## monoclinic FrBrCl in C2/m, monoclinic
DFT-PBEsol results
incompressibility: 9 GPa

## Sn8GePb7 in P-4, at 1 GPa
MS1 results
calculated bandgap energy: 0.00 eV

## BiNbO4 in P2/c
DFT-r2SCAN results
calculated lowest direct band-gap energy E_dir: 2.556 eV
experimental value: BiNbO4 (P-1): optical gap 3.36 eV (at an unstated temperature, by diffuse reflectance, on a polycrystal)

## Sc5In3 in P63/mcm
DFT-r2SCAN results
Sc-3d N(EF) per eV per Sc atom: 1.33
In-5s N(EF) per eV per In atom: 0.015
In-5p N(EF) per eV per In atom: 0.62

## NASICON-type Ti₄SnP₆O₂₄
r2SCAN + SOC results
band gap Eg including spin-orbit coupling (r2SCAN): 2.90 eV

## orthorhombic aluminum iridium vanadium oxide AlIr₅V₆O₂₄ in Imm2, orthorhombic, temperature: 300, grain: 50
r2SCAN+U results
Γ_4ph/Γ_total of heat-carrying phonons at 300 K (r2SCAN+U, BTE): 2.4 %
MFP above which phonons contribute half of κL at 300 K from the Boltzmann transport equation with r²SCAN+U: 179.0 nm

## tetragonal Ba-Mg-Sn compound BaMg₆Sn₂ in P4/mmm, tetragonal
DFT-r2SCAN results
remark: metallic, and in good metals electrons carry most of the heat
K/G: 1.55
longitudinal acoustic velocity: 4.53 km/s
transverse acoustic velocity: 2.67 km/s
mean sound velocity vm: 2.95 km/s
ΘD: 295 K
minimum lattice thermal conductivity: 0.62 W/m·K

## monoclinic Sn₃S₄Se₂ in C2/m, monoclinic, 2D form, 2 layers
SevenNet-l3i5+D3(BJ) (machine-learned potential) results
energy of cleavage: 0.33 J/m²

## LaGa3 in I4/mmm
DFT-r2SCAN results
N(E) within ~0.4 eV of EF: 0.538 states/eV per atom

## monoclinic RuMoVTiN₂ in C2, monoclinic
TPSS results
N(E) within ~0.4 eV of EF: 0.632 states/eV per atom

## (110)-oriented tetragonal Ta-Au compound Ta₈Au surface in I4/mmm, tetragonal, 6.8 Å film
DFT-HSE06 results
WF: 4.80 eV

## monoclinic ordered Zn₀.₅Hg₀.₅O in C2/c, monoclinic, -3% biaxial strain in the (001) plane
optPBE-vdW results
calculated lowest direct band-gap energy E_dir: 0.726 eV

## tetragonal La-Hf-Nb-Ir compound LaHfNbIr₂ in I4̄m2, tetragonal
DFT-r2SCAN results
per-atom electron population of the occupied Nb(4d) states: 4.2
niobium 4d band centre (filled states only, Fermi level at zero): -2.58 eV
per-atom electron population of the occupied Ir(5d) states: 7.9
iridium 5d band centre (filled states only, Fermi level at zero): -3.40 eV

## Rb2B10O14(OH)4·H2O in P-1
r2SCAN shifted to the HSE06 gap results
photon energy at which the direct absorption coefficient reaches 1 μm⁻¹: 8.21 eV
calculated offset of the absorption onset above the band gap: 0.48 eV
photon energy at which the direct absorption coefficient reaches 10 μm⁻¹: 8.73 eV
α at 589 nm (direct transitions only): 0.00 per μm
theoretical maximum power conversion efficiency of a 0.5 μm thick solar cell from direct absorption: 0.0 %

## CsCl-type TlI in Pm-3m, electrons
r2SCAN + SOC results
remark: The undoped crystal's own electrons and holes change the coefficient by 10 μV/K or more up to 10¹⁸ per cm³ at 900 K, and the second set's often at heavier doping and lower temperature too. Those values hang on the gap, and on giving electrons and holes the same relaxation time. r2SCAN usually makes a gap too narrow. HSE06 gives these bands a gap of 1.26 eV
thermoelectric power (TEP) at 900 K with doping of 1e+18 per cubic centimetre: -454 μV/K
thermoelectric power (TEP) at 900 K with doping of 1e+19 per cubic centimetre: -280 μV/K
thermoelectric power (TEP) at 900 K with doping of 1e+20 per cubic centimetre: -116 μV/K

## orthorhombic Ti₃GeO₈ in C222, orthorhombic
DFT-r2SCAN results
average volume per atom: 11.2 Å³/atom